| formula | space group | case | theory | remark | result | observed |
|---|---|---|---|---|---|---|
| tetragonal ZnMg₃₀CuO₃₂ | P4/mmm | - | r²SCAN | - | electron density-of-states effective mass 11 m₀; NC (300 K) 9e+20 cm^-3; energy difference from the first conduction band to the next with the same spin 3.04 eV; energy offset to the CBM of the other spin channel 3.05 eV; effective mass of a hole (m*h) 45 m₀; hole DOS effective mass 7.7 m₀ | - |
| trigonal ZnTc₂O₈ (zinc pertechnetate) | P3̄m1 | - | r²SCAN+rVV10 | - | electron density-of-states effective mass 12 m₀; NC (300 K) 1e+21 cm^-3; energy of the next conduction band above the lowest one 0.00 eV; effective mass of a hole (m*h) 3.2 m₀; hole DOS effective mass 7.5 m₀; Nv at room temperature 5.2e+20 cm^-3 | - |
| C9H7AgBF4N7 | P21/m | - | r²SCAN + SOC | - | spin splitting ΔEVB 0.00 meV; valence-band linear Rashba/Dresselhaus spin-splitting coefficient 0.00 eV Å; conduction-band spin splitting 0.00 meV; conduction-band spin-splitting coefficient α 0.00 eV Å | - |
| Ba3SSe2 | P-3m1 | - | HSE06 | - | calculated direct gap Eg,dir 3.133 eV | - |
| monoclinic Co₂Sc₂Si₂C | C2/m | - | r²SCAN | - | Sc 3d PDOS at EF (states/eV/Sc atom) 0.67; Co 3d PDOS at EF (states/eV/Co atom) 0.84; Si 3p PDOS at EF (states/eV/Si atom) 0.23; C 2p PDOS at EF (states/eV/C atom) 0.20 | - |
| amorphous Si₀.₅B₀.₂₂Mg₀.₁₈Al₀.₁O₁.₂₀₇N₀.₃₀₂ | - | - | r²SCAN | a learned potential made the glass | static dielectric constant 6.19 | - |
| hexagonal Ru₃CaB₂ | P6/mmm | - | r²SCAN | - | small-sphere absorption in water over the 400–700 nm range 21 μm²/μm³; small-sphere absorption in water over the 700–1350 nm range 5.1 μm²/μm³ | - |
| C3H4N4 | P21/c | - | r²SCAN+rVV10 | - | electron density-of-states effective mass 4.8 m₀; NC (300 K) 2.7e+20 cm^-3; energy of the next conduction band above the lowest one 0.00 eV; effective mass of a hole (m*h) 2.5 m₀; hole DOS effective mass 2.6 m₀; Nv at room temperature 1.1e+20 cm^-3 | - |
| triclinic C₈H₈N₂O₂ | P1̄ | - | r²SCAN+rVV10 | - | hole effective mass at 4° from [11̄1] 1.9 m₀; hole effective mass at 17° from [110] 13 m₀; hole effective mass at 12° from [101̄] 15 m₀ | - |
| monoclinic AuPd₆Ba₂Ge | C2/m | - | r²SCAN | - | occupation n_5p per Ba atom 6.0; occupied Ba 5p band centre relative to EF -13.37 eV; occupation n_4d per Pd atom 9.5; occupied Pd 4d band centre relative to EF -2.55 eV; occupation n_5d per Au atom 9.7; occupied Au 5d band centre relative to EF -4.30 eV | - |
| trigonal NiSe (nickel monoselenide) | P3̄m1 | atomically thin sheet, layer count 2 | HSE06 | - | work function Φ 5.00 eV | - |
| Ti5Ge3 | I4/mcm | - | r²SCAN | - | elastic shear modulus 83.1 GPa; modulus of elasticity 206 GPa; Poisson ratio (ν) 0.24; density 5.90 g cm⁻³; modulus of hydrostatic compression 132 GPa; universal elastic anisotropy index 0.25 | - |
| Sr2Pd5Pt5 | Pmmm | - | r²SCAN | - | unscreened Drude plasma frequency ħω_p 4.46 eV; lowest principal unscreened plasma frequency 3.79 eV; lowest volume plasmon energy Ep 7.20 eV; −Re(ε)/Im(ε) at a wavelength of 633 nm 0.47; total solar absorptance of an opaque surface 33 %; visible light transmittance of a 10 nm film 22 % | - |
| tetragonal Zn₂Hg₂BeSe₅ | I4̄m2 | - | rev-vdW-DF2 | - | calculated energy band gap 0.32 eV | - |
| tetragonal AlGaBaS₄ | P4/nbm | - | PBEsol | - | Debye temperature from elastic wave velocities 266.2 K | - |
| Cu2CdSnTe3S | Cm | (110) surface, ending in half a plane of Cd over Te, from the bulk band edges | HSE06 | - | surface ionization energy 5.19 eV | - |
| cubic trihafnium tetranitride | I4̄3d | ε = +2.4% along [111], all other strain components zero | HSE06 | - | calculated energy band gap 1.96 eV | unstrained Hf3N4 (I-43d): band gap 2.05 eV (soft X-ray absorption and emission spectroscopy) |
| Sr2ZnSi2O7 | P-421m | at 300 K | r²SCAN | - | lattice thermal conductivity κL in the a direction 2.5 W/m-K; κph ∥ b 2.5 W/m-K; lattice part of the thermal conductivity along c 2.1 W/m-K | - |
| R3̄m Bi₂Se₃(0001)/P4/nmm SrHBr(001) heterostructure | - | - | r²SCAN+rVV10 with HSE06 band edges | - | band offset VBM(Bi₂Se₃) − VBM(SrHBr) 1.05 eV | - |
| CaCuO2 | Cmmm | at 16 GPa | PBEsol | - | average volume per atom 10.4 Å³ per atom | - |
| tetragonal Al₄InAu₃Y₂ | P4̄m2 | - | r²SCAN | - | unscreened plasma frequency 4.98 eV; root-mean-square Fermi velocity 7.84 ×10⁵ m/s; ρλ 16.3 ×10⁻¹⁶ Ω m²; ħω_p,min 3.61 eV; plasma frequency along the direction where it is highest 5.54 eV; product of bulk resistivity and mean free path (ρ0λ) along the optimal axis 13.3 ×10⁻¹⁶ Ω m² | - |
| tetragonal Sn₈Ba₁₃Si₆As₂₂ | I4̄2m | Sb atom occupying a Sn lattice site, at the allowed chemical potentials that minimize its formation energy | r²SCAN+rVV10 with HSE06 band edges | further charges may be stable | energy of formation for net charge +1 with the electron chemical potential at the VBM -0.21 eV; energy of formation for net charge -1 with the electron chemical potential at the VBM 1.36 eV | - |
| rhombohedral Pt₆Ba₂AsP | R3̄m | - | r²SCAN | - | mean imaginary part of the interband dielectric function from 800 to 2500 nm 31 | - |
| trigonal IrCaSiO₆ | P3̄1c | - | r²SCAN | - | magnetization M 0.00 μ_B/atom | - |
| Ca3In3SnBi2 | P-62m | - | r²SCAN+rVV10 | - | mean imaginary part of the interband dielectric function from 800 to 2500 nm 35 | - |
| tetragonal CrWTi | I4mm | - | r²SCAN | - | bulk resistivity times mean free path along the axis where the product is largest 16.1 ×10⁻¹⁶ Ω m²; current spin polarisation P -4 % | - |
| rhombohedral TaLiSe₃ | R3c | - | r²SCAN | doubtful: the cells may differ in a second way, such as a distortion that only some of them made, so their differences needn't come from the stated change | lowest zone-center optical phonon frequency (negative if imaginary) 59.34 cm⁻¹; orientationally averaged electronic relative permittivity εr,∞ 14.18 | - |
| orthorhombic Cu₃Ba₂P₄ | Ibam | - | r²SCAN | - | elastic shear modulus 43.2 GPa; modulus of elasticity 108 GPa; Poisson ratio (ν) 0.25; density 5.47 g cm⁻³; modulus of hydrostatic compression 73.4 GPa; universal elastic anisotropy index 0.30 | - |
| AlB2-type HfB2 | P6/mmm | - | PBEsol + SOC | - | ρ (I ∥ a) at room temperature 5.0 μΩ cm; ρ (I ∥ c) at room temperature 6.1 μΩ cm | resistivity 10.6 μΩ cm (298 K, probably sintered sample), resistivity 11 μΩ cm |
| monoclinic TaTiF | Cm | - | r²SCAN+rVV10 | - | density 9.36 g cm⁻³ | - |
| CaLaAsS | R3m | - | r²SCAN | without LO-TO splitting | ω_max(Γ) 219 cm⁻¹ | - |
| tetragonal Pt₂Rh₅Fe | I4/mmm | - | r²SCAN | - | magnetization M 0.00 μ_B/atom | - |